Within r²SCAN+DMFT at 600 K with U = 6.8 eV and a fixed double counting, mackinawite (FeS) in P4/nmm (u: 6.8, double counting: fixed, bands: r2scan, kelvin: 600) is found to have a spectral weight on magnetic ions normalised to the total at the poorer edge of the DMFT energy gap, assigned 0 if there is no gap or a broad band sets it of 0.00 %. Within r²SCAN+rVV10, In₂Se₃ in Imm2 (evaluated at temperature T = 600 K) is found to have a frequency below which phonons contribute 50% of κ_L in 100 nm grains of 40 cm⁻¹ and a frequency below which phonons contribute 90% of κ_L in 100 nm grains of 86 cm⁻¹. SrLa₃Ni₂O₈ in Amm2 was studied in r²SCAN+U, where its modulus of rigidity (G) equals 80.8 GPa, its modulus of elasticity equals 206 GPa, its ν equals 0.28, its crystallographic density D_x equals 6.73 g/cm^3, its B equals 154 GPa and its universal elastic anisotropy (A_U) equals 0.10. Cu₂AuF₈ in C2/m was studied in r²SCAN+rVV10, where its magnitude of m_s(Cu) with SOC equals 0.41 μ_B and its net spin magnetisation including spin-orbit coupling equals 1.01 μB per formula unit. Within HISS, In₂Ga₃Al₂Sb₇ in R3m is found to have a calculated band gap of 0.69 eV. Within derived from G0W0 from HSE06, Rb₂Ge₂Se₅ in C2/c is found to have a G0W0 correction to the HSE06 band gap of 0.89 eV. Cd substituting for Ag in Ag3VS3Se in R3m (1 in 12) was studied in DFT (PBEsol), where its substitutional energy equals -0.22 eV. Within revTPSS, LaV2Al20 in Fd-3m is found to have a longitudinal sound velocity of 7.37 km/s, a shear-wave speed of 4.41 km/s and a Debye temperature of 570 K. Experimentally, LaV2Al20 (Fd-3m) has a Debye temperature of 430 K (CeCr2Al20-type cubic, powder, calorimetric, heat capacity).